Formula & Space group & System & Functional & Remark & Result & experiment \\
\hline
ZnSe2O5 & C2/c & - & r²SCAN+D4 & - & crystal density 4.79 g/cm³; formation energy ΔEcp relative to the most competing phases 7 meV/atom & - \\
Tl₂HgTe₂ & Pbam, #55 & - & r²SCANh & - & calculated band gap Eg 0.58 eV & - \\
NbVO5 & Pmn21 & - & PET-MAD-S 1.6 (machine-learned potential) & - & volume 13.2 A^3/atom & - \\
MgPd₂Zn₁₀ & Fmmm, #69 & - & DFT (r2SCAN) & - & ratio of absorption cross-section to particle volume for a small sphere suspended in water at wavelengths of 400 to 700 nm 12 μm²/μm³; ratio of absorption cross-section to particle volume for a small sphere suspended in water at wavelengths of 700 to 1350 nm 2.2 μm²/μm³ & - \\
BaPtSnSi2 & I4mm & - & r²SCAN+SOC & - & volume 22.2 A^3/atom & - \\
NiAs-type TiTe & P6₃/mmc, #194 & at 3 GPa & DFT (r2SCAN) & - & volume 20.7 A^3/atom & TiTe (P63/mmc) at ambient pressure: volume = 20.34 Å³/atom (diffraction) \\
Fm-3m NaF(100) on P42/nmc HfO2(001) & - & - & r²SCAN+rVV10 with HSE06 band edges & - & ΔEv (NaF relative to HfO₂) -1.48 eV; ΔEc (NaF relative to HfO₂) 1.05 eV & - \\
fergusonite LaNbO₄ & C2/c, #15 & interstitial oxygen, under the most favorable growth conditions for the defect & r²SCAN with HSE06 band edges & further charges may be stable & formation energy (EF = Eg/2) 1.64 eV & - \\
ordered Sb₂Te₀.₅Se₂.₅ & R3m, #160 & - & r²SCAN+rVV10 & - & volume 28.1 A^3/atom & - \\
Au₄Ga₂Sn₅ & C2/m, #12 & - & DFT (r2SCAN) & - & ρλ along the worst axis 12.4 ×10⁻¹⁶ Ω m² & - \\
spinel Sn3N4 & Fd-3m & - & DFT (r2SCAN) & - & wavenumber ν̃ of the most intense IR line 419 cm⁻¹; band strength A of the most intense IR absorption 6410 km/mol; total intensity of the IR-active modes 9137 km/mol; highest LO frequency of the IR-active modes 704 cm⁻¹ & - \\
SrSnGe & P3m1, #156 & - & DFT (r2SCAN) & - & Sr 4d projected DOS at the Fermi level (states/eV per Sr atom) 0.032; Sn 5s projected DOS at the Fermi level (states/eV per Sn atom) 0.020; Sn 5p projected DOS at the Fermi level (states/eV per Sn atom) 0.032; Ge 4s projected DOS at the Fermi level (states/eV per Ge atom) 0.017; Ge 4p projected DOS at the Fermi level (states/eV per Ge atom) 0.050 & - \\
Rb2TaBr6 & Fm-3m & - & hybrid DFT (HSE06) & - & largest sphere-integrated Ta moment magnitude 0.62 μB & - \\
ordered Ge₀.₃Si₀.₇ & R3m, #160 & - & Tersoff (force field) & - & wavenumber of the lowest-lying optical phonon at the Brillouin zone centre (negative if imaginary) 70.41 cm⁻¹ & - \\
La₃Tm & P6₃/mmc, #194 & - & DFT (r2SCAN) & - & crystal density 6.67 g/cm³; N(EF) 1.57 per eV per atom & - \\
MgGaAlSe₄ & I4̄, #82 & - & r²SCAN and r²SCAN+rVV10 & - & static dielectric constant 8.1 & - \\
Zr3NiAu2Zn3 & P-62m & - & DFT (r2SCAN) & - & K0 139 GPa & - \\
NiSi & Pmmn, #59 & [001]–[010] shear strain: +3.38% & PBEsol+DMFT & - & largest long-lived d-shell local moment in the paramagnetic state 0.010 μB; largest instantaneous d-electron local moment 0.967 μB; ratio of the quasiparticle effective mass to the band mass 1.112 & - \\
Rb₂NpBr₂Cl₄ & I4/mmm, #139 & - & r²SCAN+U & - & calculated minimum direct band gap 2.47 eV; calculated band gap with SOC 2.25 eV & - \\
Sc₃RhIn₂AlGe₂ & Amm2, #38 & - & DFT (r2SCAN) & - & abs(CQ) for Ge 33.1 MHz; position of the highest-frequency peak in the germanium NQR spectrum 5.47 MHz & - \\
(0001) AlNbO₃ surface & P6̄m2, #187 & - & DFT (r2SCAN) & - & surface ionization potential (IP) 4.69 eV & - \\
CaSn₂S₅ & Pmmn, #59 & - & r²SCAN+rVV10 & - & in-plane electron mass 0.30 m₀; electron density-of-states effective mass 0.37 m₀; effective density of states in the conduction band at room temperature 5.5e+18 cm⁻³; energy separation between the two lowest conduction bands 0.05 eV; effective mass (holes) 1.2 m₀; in-plane hole effective mass 1.2 m₀ & - \\
monoclinic HfO₂ & - & complex formed by a carbon-for-oxygen substitution and an indium-for-hafnium substitution & DFT (r2SCAN) & - & metastable transition level (+4/+3) above Ev 1.03 eV; metastable donor level (+1/0) above Ev 2.36 eV; metastable acceptor ionization energy (0/-1) 2.50 eV; metastable double acceptor level (-1/-2) above Ev 2.42 eV; metastable triple acceptor level (-2/-3) above Ev 2.54 eV & - \\
Ba₂AgGe & P2₁/m, #11 & - & DFT (r2SCAN) & - & ratio of absorption cross-section to particle volume for a small sphere suspended in water at wavelengths of 400 to 700 nm 22 μm²/μm³; ratio of absorption cross-section to particle volume for a small sphere suspended in water at wavelengths of 700 to 1350 nm 7.1 μm²/μm³ & - \\
CrRuO₄ & I4₁md, #109 & - & r²SCAN+U & - & ε″ (interband, 0.5 eV) 1.4; ε″ (interband, 0.75 eV) 9.8; ε″ (interband, 1 eV) 12; ε″ (interband, 1.25 eV) 13; ε″ (interband, 1.5 eV) 11; ε″ (interband, 2 eV) 6.4 & - \\
alpha-GaGeTe & - & iodine-for-tellurium substitution, under the most favorable growth conditions for the defect & r²SCAN+rVV10 with HSE06 band edges & - & formation energy (EF = Eg/2) 1.29 eV & - \\
Ho3GaO6 & Cmc21 & - & DFT (r2SCAN) & 4f levels left out & calculated band gap Eg 4.30 eV & - \\
Ti₄SbAsN₂ & P6̄m2, #187 & - & DFT (r2SCAN) & - & Ti 3d projected DOS at the Fermi level (states/eV per Ti atom) 0.80; Sb 5s projected DOS at the Fermi level (states/eV per Sb atom) 0.015; Sb 5p projected DOS at the Fermi level (states/eV per Sb atom) 0.52; As 4s projected DOS at the Fermi level (states/eV per As atom) 0.011; As 4p projected DOS at the Fermi level (states/eV per As atom) 0.12; N 2p projected DOS at the Fermi level (states/eV per N atom) 0.069 & - \\
(100) ZrNi₂Si₂ surface & P4/nmm, #129 & 5.7 Å thick layer & DFT (PBEsol) & - & work function 4.58 eV & - \\
Rb₃Bi₃UTe₈ & R3̄m, #166 & - & r²SCAN+rVV10 & - & net spin moment 0.00 μB/atom & - \\
ordered Sb₂Se₂.₂₅S₀.₇₅ & P1̄, #2 & - & r²SCAN with spin–orbit coupling & The undoped crystal's own electrons and holes change the coefficient by 10 μV/K or more up to 10¹⁸ per cm³ at 900 K, and the second set's often at heavier doping and lower temperature too. Those values hang on the gap, and on giving electrons and holes the same relaxation time. r2SCAN usually makes a gap too narrow. In the DFT code and without spin-orbit coupling, HSE06 gives these bands a gap of 1.48 eV & Seebeck coefficient at zero doping and T = 600 K -527 uV/K; Seebeck coefficient at zero doping and T = 900 K -399 uV/K & - \\
CuAu₃Zn₈ & Fmmm, #69 & - & DFT (r2SCAN) & - & unscreened free-carrier plasma energy ħω_p 7.55 eV; minimum Drude plasma frequency over polarization directions 6.66 eV; lowest bulk plasmon energy 10.45 eV; plasmonic quality factor −ε1/ε2 at 633 nm 1.3; solar absorptance αs (opaque) 19 %; daylight transmission at 10 nm thickness 27 % & - \\